First-principles data

hexagonal ScFe2Ge(10-12) surface [P6_3/mmc]
functional: PBEsol
E_surf: 1.75 J/m^2

orthorhombic SrEuZnTe3 [Cmcm]
functional: r2SCAN+rVV10
Eu quadrupolar coupling magnitude: 50.8 MHz
highest nuclear quadrupole resonance frequency of europium: 14.2 MHz
zz component of the Zn electric-field-gradient tensor in its principal axis system: -3.10 ×10²¹ V/m²
zinc electric field gradient (EFG) asymmetry parameter: 0.74
Zn quadrupolar coupling magnitude: 9.14 MHz
highest nuclear quadrupole resonance frequency of zinc: 2.53 MHz

rhombohedral Bi2Se3
functional: optB88-vdW, Reuss's bound, as under hydrostatic pressure
bulk modulus: 31 GPa
expt.: bulk modulus 32.9 GPa (powder, equation-of-state fit)

tetragonal Sr2NiZn4Ga3 [P-4m2]
functional: r²SCAN
color coordinate L*: 81
a*: -3
CIE b*: 2
chroma C*: 4

tetragonal Hf2ON2 [I4/mmm], conduction electrons
functional: HSE06 + SOC
thermopower at 900 K for a doping level of 1e+18 cm⁻³: -596 uV/K
thermopower at 900 K for a doping level of 1e+19 cm⁻³: -398 uV/K
thermopower at 900 K for a doping level of 1e+20 cm⁻³: -201 uV/K
thermopower at 900 K for a doping level of 1e+21 cm⁻³: -41 uV/K

Pd4Ag2Au3 [C2/m]
functional: r²SCAN
ε″ (interband, 3 eV): 10
ε″ (interband, 5 eV): 4.9

triclinic C12H7NO3 [P-1]
functional: r2SCAN+rVV10
E_hull: 370 meV/atom
energy of cohesion: 5.40 eV atom⁻¹
mass per unit volume: 1.62 g/cm3

monoclinic RbLiPuCl5 [C2/c]
functional: r2SCAN+rVV10
E_hull: 66 meV/atom
energy of cohesion: 3.92 eV atom⁻¹
mass per unit volume: 3.52 g/cm3
ΔEf with SOC: -2.313 eV atom⁻¹

hexagonal Laves phase Mn2Co3Ge [P6_3/mmc], -0.5% biaxial strain in the (11-20) plane
functional: r²SCAN
cell volume per atom: 12.7 Å³ per atom

wurtzite InN, conduction electrons
functional: r2SCAN + SOC
remark: The undoped crystal's own electrons and holes change the coefficient by 10 μV/K or more up to 10¹⁸ per cm³ at 600 K and up to 10¹⁹ at 900 K, and the second set's often at heavier doping and lower temperature too. Those values hang on the gap, and on giving electrons and holes the same relaxation time. r2SCAN usually makes a gap too narrow. HSE06 gives these bands a gap of 0.68 eV
maximum S²σ/τ at 300 K: 0.50 ×10¹⁰ W/(m K² s)
maximum S²σ/τ at 600 K: 1.9 ×10¹⁰ W/(m K² s)
maximum S²σ/τ at 900 K: 3.9 ×10¹⁰ W/(m K² s)

L10 MnAl, at 600 K
functional: r²SCAN
remark: metallic, and in good metals electrons carry most of the heat; by PBEsol, their part is 52 W/(m K) at 300 K; the lattice part leaves out scattering by electrons, so may be too high
lattice thermal conductivity along the a axis: 13 W/mK
lattice contribution to the b-axis thermal conductivity: 13 W/mK
lattice thermal conductivity along [001]: 12 W/mK

Ga2Al2B2Sb3P3 [C2]
functional: MACE-MPA-0 (machine-learned potential)
isotropic shear modulus μ (Hill approximation): 32.47 GPa
polycrystalline Young's modulus (Hill): 85.67 GPa
maximum zone-centre phonon frequency ω_max of the modelled cell: 452.1 cm⁻¹
mixing energy relative to GaAlBP3 and GaAlBSb3 in the Imm2 structure: 19.37 meV/atom
Poisson's ratio νH in the Hill approximation: 0.319
Vickers hardness (empirical model): 4.902 GPa